Simulation summary

Experiment gives Ba2V2O7 (P-1) a band gap of 3.09 eV (powder, UV-visible absorption edge). PBEsol predicts that Ba2V2O7 [C2/m] has a calculated E_g^dir of 3.425 eV.
r²SCAN gives ScAgGaSn [Pmmm] a principal EFG component V_zz at the Ga site of 6.71 ×10²¹ V/m², an electric field gradient asymmetry η at the gallium nucleus of 0.56, an unsigned quadrupole coupling constant (QCC) of Ga of 27.8 MHz, a position of the highest-frequency peak in the gallium NQR spectrum of 14.6 MHz, a principal EFG component V_zz at the Sn site of 18.3 ×10²¹ V/m² and an electric field gradient asymmetry η at the tin nucleus of 0.42.
r²SCAN predicts that Pt₂B [#194] has a bare plasma frequency ω_pl of 6.00 eV, a √⟨v_F²⟩ of 5.39 ×10⁵ m/s, a product of electrical resistivity ρ and carrier mean free path λ of 8.71 ×10⁻¹⁶ Ω m², a minimum plasma frequency of 5.60 eV, a highest plasma frequency ω_p in any direction of 6.18 eV and a ρλ product along the best axis of 8.10 ×10⁻¹⁶ Ω m².
r²SCAN gives Ti4NbNi [P4/mmm] an average Bader charge of Nb of -0.75 e and an average Bader charge of Ni of -1.41 e.
r²SCAN gives HfTaMoIr [F-43m] a bare plasma frequency ω_pl of 3.15 eV, a √⟨v_F²⟩ of 5.75 ×10⁵ m/s and a product of electrical resistivity ρ and carrier mean free path λ of 30.3 ×10⁻¹⁶ Ω m².
r²SCAN+U predicts that FePtSbO6 [P-31c] has a distance to the convex hull of 64 meV per atom, a calculated density of 7.86 g/cm³ and a ΔE_f with SOC of -1.312 eV per atom.
r²SCAN predicts that diplatinum trioxide (Pt₂O₃) [#10] has a calculated density of 12.59 g/cm³, a decomposition energy (negative if stable) of 105 meV per atom, an energy of cohesion of 4.46 eV per atom and a DOS at the Fermi level of 0.08 per eV per atom.
r²SCAN+rVV10 shifted to the HSE06 gap predicts that C₁₈H₁₆CdN₁₄O₂ [#2] has a refractive index at 589 nm for light polarized at 35° to a of 1.56, a principal refractive index at 589 nm (41° from b) of 1.92 and a principal refractive index at 589 nm (49° from b) of 2.21.